Computed values

According to rev-vdW-DF2, HfZr<sub>2</sub> in P-6m2 has a cell volume per atom of 23 Å³/atom.

At the r2SCAN+rVV10 with HSE06 band edges level, the 2D heterostructure platinum dioxide/MoSi<sub>2</sub>N<sub>4</sub> shows a CBO (PtO<sub>2</sub> − MoSi<sub>2</sub>N<sub>4</sub>) of -1.21 eV.

According to HSE, Li3CrV2O6 in C2/m has a calculated band gap of 2.7 eV.

According to r2SCAN+rVV10, AlSnSe<sub>2</sub> in I4/mcm has a d<sub>NN</sub>(Al–Se) of 2.41 Å and a d<sub>NN</sub>(Sn–Se) of 3.06 Å.

According to r2SCAN+rVV10 and r2SCAN, Bi(HSeO3)(SeO3) in Cc has an elastic constant C<sub>11</sub> of 89.3 GPa, an elastic constant C<sub>12</sub> of 7.7 GPa, an elastic constant C<sub>13</sub> of 26.6 GPa, an elastic constant C<sub>22</sub> of 44.4 GPa, an elastic constant C<sub>23</sub> of 6.2 GPa and an elastic constant C<sub>33</sub> of 49.2 GPa.

According to HSE, Li<sub>2</sub>CN<sub>2</sub> in I4/mmm has a calculated lowest direct bandgap of 4.89 eV and a calculated energy gap including spin-orbit interaction of 4.88 eV.

At the r²SCAN level, Na2HPO3 in P21/c (at 300 K) shows a κ<sub>L</sub> along a of 1.9 W/m-K, a lattice thermal conductivity κ<sub>l</sub> in the b direction of 1.7 W/m-K and a phonon thermal conductivity parallel to c of 1.9 W/m-K.

According to r²SCAN, Dy<sub>6</sub>Zn<sub>23</sub> in Fm-3m has a reflectance trough wavelength of 480 nm and a reflectance at the dip of 56 %.

According to r2SCAN+rVV10, the indium(110)/CoPt(001) interface has an ideal work of separation (W<sub>sep</sub>) of 2.90 J/m², a closest atomic contact across the interface of 2.68 Å and a contact potential difference V<sub>CPD</sub> of -1.15 eV.

According to r²SCAN, CaCrRhP<sub>2</sub> in I-4m2 has a Cr quadrupolar coupling constant C<sub>Q</sub> (absolute value) of 2.77 MHz, a highest Cr NQR frequency of 1.45 MHz, a V<sub>zz</sub> at the Rh nucleus of 3.27 ×10²¹ V/m², an electric field gradient asymmetry η at the rhodium nucleus of 0.41, a V<sub>zz</sub> at the P nucleus of 5.85 ×10²¹ V/m² and an electric field gradient asymmetry η at the phosphorus nucleus of 0.90.

According to r²SCAN, Na<sub>2</sub>Cu<sub>2</sub>HfSe<sub>4</sub> in C2/m has a r2SCAN band gap without spin-orbit coupling of 0.08 eV.

At the r²SCAN level, CuZnRhO<sub>4</sub> in Imma shows an elastic constant C<sub>44</sub> of 76.5 GPa, an elastic constant C<sub>55</sub> of 69.0 GPa and an elastic constant C<sub>66</sub> of 45.3 GPa.

At the r²SCAN level, Ba<sub>2</sub>Pd<sub>4</sub>Ge<sub>3</sub>Sb in P-4m2 shows a crystal density of 7.86 g/cc.

At the r²SCAN level, Zr<sub>3</sub>Co<sub>3</sub>Ge<sub>3</sub>H<sub>2</sub> in P-62m shows a ρλ product along the least favorable axis of 53.1 ×10⁻¹⁶ Ω m².

According to r²SCAN, Er<sub>2</sub>CoSi<sub>2</sub> in C2/m has a bulk elastic modulus of 107 GPa.

At the r2SCAN+rVV10 with HSE06 band edges level, Pm-3m VRh3(111) on P-31m SrSb2O6(11-20) (remark: this method failed a lab check: a barrier's change between two metals on one substrate) shows an electron Schottky barrier of 1.07 eV and a hole Schottky barrier of 3.79 eV.

At the r2SCAN and r2SCAN+rVV10 level, InGaTe<sub>3</sub> in Cc (remark: signs depend on the cell's orientation) shows an ionic part of the EO coefficient r<sub>33</sub> of -3.88 pm/V, an ionic part of the EO coefficient r<sub>21</sub> of -1.28 pm/V, an ionic part of the EO coefficient r<sub>62</sub> of -0.77 pm/V, an ionic part of the EO coefficient r<sub>23</sub> of 2.42 pm/V, an ionic part of the EO coefficient r<sub>42</sub> of 0.72 pm/V and an ionic part of the EO coefficient r<sub>51</sub> of 0.39 pm/V.

At the r2SCAN's bands fitted to HSE06's (with spin-orbit coupling) level, ZnS in P6<sub>2</sub>22 shows an E<sub>g</sub> used (HSE06+SOC) of 2.89 eV.

According to GGA-PBEsol, TaMoN in P4/nmm (uniaxial strain ε = -2% along [001]) has a cell volume per atom of 12 Å³/atom. In the lab, unstrained TaMoN (P4/nmm) shows a volume of 12.34 Å³/atom (diffraction).

At the GGA-PBEsol level, Au<sub>Ag</sub> in LaRhAgGa<sub>2</sub> in Cmme (site fraction 1/6) shows an energy of substitution of -0.9 eV.

According to r²SCAN, Mg<sub>2</sub>Pd<sub>3</sub>Al<sub>9</sub> in C2/c has an average atomic basin volume of magnesium from Bader analysis of 6.5 Å3, an average atomic basin volume of palladium from Bader analysis of 33.9 Å3 and an average atomic basin volume of aluminum from Bader analysis of 12.7 Å3.

At the r2SCAN+rVV10 level, Ce<sub>6</sub>BiS<sub>12</sub> in R-3 shows a volume magnetization μ<sub>0M</sub> of 0.071 T and a spin polarization at the Fermi level of 100 %.

According to r2SCAN+U, Li5Mn6O12 in P1 has a separation of the two highest valence bands in the VBM spin channel of 0.04 eV.

According to r²SCAN, Y<sub>5</sub>Pd<sub>2</sub>Sn in I4/mcm has a CIE L* of 76, a redness (a*) of 2, a b* of 11 and a C* of 11.